{"compound": "LiCuCO₃", "space_group": "P2₁/c", "system": "magnesium at the copper position (Mg_Cu), in the growth that favours it most", "method": "r2SCAN with HSE06 band edges", "remark": "further charges may be stable", "formation energy with Fermi level at valence band top (charge +1) [eV]": 1.40, "formation energy with Fermi level at valence band top (charge 0) [eV]": 3.66, "formation energy with Fermi level at valence band top (charge -1) [eV]": 5.76}
{"compound": "sulvanite-type Cu₃TaS₄", "space_group": "P4̄3m", "system": "temperature: 300, mass of: Cu, mass: 225.8", "method": "Boltzmann equation in r2SCAN, with Cu's mass set to 225.8", "mean lattice thermal conductivity at 300 K by the Boltzmann equation in r2SCAN, with one element's mass changed [W/(m K)]": 2.85, "lattice thermal conductivity in its best direction at 300 K by the Boltzmann equation in r2SCAN, with one element's mass changed [W/(m K)]": 2.85, "lattice thermal conductivity in its worst direction at 300 K by the Boltzmann equation in r2SCAN, with one element's mass changed [W/(m K)]": 2.85, "ratio of the best direction's lattice thermal conductivity to the worst's at 300 K by the Boltzmann equation in r2SCAN, with one element's mass changed": 1.00, "mean lattice thermal conductivity with one isotope of each element at 300 K by the Boltzmann equation in r2SCAN, with one element's mass changed [W/(m K)]": 2.87, "mean width of the phonons, as a share of their frequency, at 300 K by the Boltzmann equation in r2SCAN, with one element's mass changed [%]": 4.36}
{"compound": "InAlSeS2", "space_group": "Cmc21", "system": "holes", "method": "r2SCAN with spin–orbit coupling", "highest power factor over relaxation time (300 K) [×10¹⁰ W/(m K² s)]": 17, "highest power factor over relaxation time (600 K) [×10¹⁰ W/(m K² s)]": 37, "highest power factor over relaxation time (900 K) [×10¹⁰ W/(m K² s)]": 48}
{"compound": "Sr₂DySbO₆", "space_group": "P2₁/c", "method": "r2SCAN", "elastic constant (C46) [GPa]": 5.8}
{"compound": "MoSeBr", "space_group": "F-43m", "method": "r2SCAN with spin–orbit coupling", "valence spin splitting [meV]": 110, "conduction spin splitting [meV]": 0.00}
{"compound": "La3In", "space_group": "P63/mmc", "method": "r2SCAN", "volume [Å³ per atom]": 33, "experiment": "La3In (Pm-3m): volume 32.88 Å³/atom (diffraction)"}
{"compound": "Zr₅Ru₃", "space_group": "P4/mmm", "system": "-1.5% uniaxial strain along [110]", "method": "HSE06", "lowest optical phonon at the zone centre (negative if imaginary) [cm⁻¹]": 63.73}
{"compound": "interface of GaN with In₀.₁₈₇₅Al₀.₈₁₂₅N (substrate: GaN(0001))", "method": "HSE06 with spin–orbit coupling", "electron barrier from the first layer into the second [eV]": 0.309, "computed first layer's gap [eV]": 3.223, "computed second layer's gap [eV]": 3.668}
{"compound": "CrNi₃Ir", "space_group": "P2₁/m", "method": "r2SCAN", "mean Bader basin volume (Cr) [Å³]": 10.1, "mean Bader basin volume (Ni) [Å³]": 10.7, "mean Bader basin volume (Ir) [Å³]": 16.6}
{"compound": "Eu₂(HPO₃)₃", "space_group": "P1̄", "method": "r2SCAN", "nearest neighbours (H–P) [Å]": 1.40, "nearest neighbours (P–O) [Å]": 1.51, "nearest neighbours (Eu–O) [Å]": 2.25}
{"compound": "Fm-3m Al(110) on Fm-3m Co2MnAl(110)", "method": "r2SCAN+rVV10", "work of separation [J/m²]": 3.74, "shortest distance across [Å]": 2.37, "contact potential [eV]": -0.587}
{"compound": "Ba2MgSb2", "space_group": "Cmc21", "method": "r2SCAN and r2SCAN+rVV10", "static dielectric constant": 15}